First-principles data

[PBEsol on HSE06 bands with spin–orbit coupling] tetragonal AlB3N4 in P-4m2: hole mobility at 300 K (in the basal plane) = 56.38 cm²/(V s), hole mobility at 300 K (along c) = 44.76 cm²/(V s), hole mobility at 300 K (in the strained plane, on average) = 50.57 cm²/(V s), hole mobility at 300 K (normal to the strained plane) = 56.38 cm²/(V s)
[r²SCAN+rVV10] double perovskite Cs2AgInBr6 in Fm-3m: mean electron mass = 0.21 electron masses
[r2SCAN meta-GGA] tetragonal Ni6SnTeSe in I4mm (remark: the magnetic order is undecided): net moment = 0.03 μB per atom
[DD-r²SCANH with spin-orbit coupling] KTlCl2 in P4/mmm: computed band gap = 5.07 eV
[r2SCAN meta-GGA] orthorhombic Ti2NbCo8Al intermetallic in Pmm2 (remark: doubtful): density of states within about 0.4 eV of the Fermi level = 1.014 states/eV per atom, spin polarisation near the Fermi level = -27.15 %, largest spin moment on one atom = 1.538 μB
[DFT (PBEsol)] TaRuCN in P3m1: volume = 12.5 Å³ per atom
[r2SCAN meta-GGA] orthorhombic cesium iron oxide (CsFeO2) in Pnma: volume = 18.6 Å³ per atom
[PBE0@PBE] InGaAl2O6 in Pm: computed band gap = 4.42 eV
[PET-OMAD-S (machine-learned potential)] Al2PAs in R3m: elastic constant C44 = 33.96 GPa, Poisson's ratio (Hill average) = 0.282, Vickers hardness (empirical estimate) = 5.844 GPa, longitudinal speed of sound in a polycrystal = 6.442 km/s, transverse speed of sound in a polycrystal = 3.552 km/s, elastic Debye temperature = 422.9 K
[DFT (PBE)] orthorhombic niobium molybdenum boride (NbMoB) in Fmmm: density = 8.52 g/cm³, energy above competing phases = 148 meV/atom, cohesive energy = 6.93 eV/atom, states at Fermi level = 0.31 per eV per atom
[optB86b-vdW] orthorhombic thallium fluoride (TlF) in Pnma: computed least direct gap = 2.50 eV
[AM05] ZnCNi3 in Pm-3m: volume = 10.3 Å³ per atom
[r2SCAN meta-GGA] MoSi2-type Cr2Al, non-spin-polarized: bulk modulus = 200 GPa
[r²SCAN+rVV10] rhombohedral sodium mercury arsenide (Na4HgAs2) in R-3m: net moment = 0.00 μB per atom
[r2SCAN meta-GGA] hexagonal lithium manganese nitride (LiMnN2) in P63/mmc: energy of formation = -0.36 eV per atom
[r2SCAN meta-GGA] rhombohedral titanium niobium boride (Ti2NbB6) in R-3m: density of states within about 0.4 eV of the Fermi level = 0.223 states/eV per atom
[DFT (PBEsol)] Nb2CS MAX phase in P63/mmc: volume = 13.4 Å³ per atom
[PBEsol+D3(BJ)] 3R-CaSi2 (remark: doubtful): density of states within about 0.4 eV of the Fermi level = 0.227 states/eV per atom
[r2SCAN meta-GGA] monoclinic BaLaMgTaO6 in P21/m: density = 7.31 g/cm³, energy above competing phases = 1 meV/atom, cohesive energy = 6.66 eV/atom
[DFT (PBEsol)] antifluorite Li2S in Fm-3m, -2% uniaxial strain along [111] (remark: without LO-TO splitting): top optical phonon = 399 cm⁻¹ [experiment: unstrained Li2S (Fm-3m): highest zone-centre phonon 373 cm⁻¹ (powder, Raman spectroscopy)]
[r²SCAN+rVV10] hexagonal thorium ruthenium phosphide (ThRuP) in P63/mmc: volume = 19.5 Å³ per atom
[HSE06@PBE] orthorhombic Sn3Ge3N8 in Imm2: computed band gap = 1.59 eV
[r2SCAN meta-GGA] rhombohedral strontium nickel vanadium oxide (Sr4Ni2V2O11) in R32: density = 4.96 g/cm³, cohesive energy = 5.66 eV/atom
[rVV10] 2H-WTe2, two-dimensional (2D) nanosheet, 2-layer stack: cleavage energy = 0.48 J/m²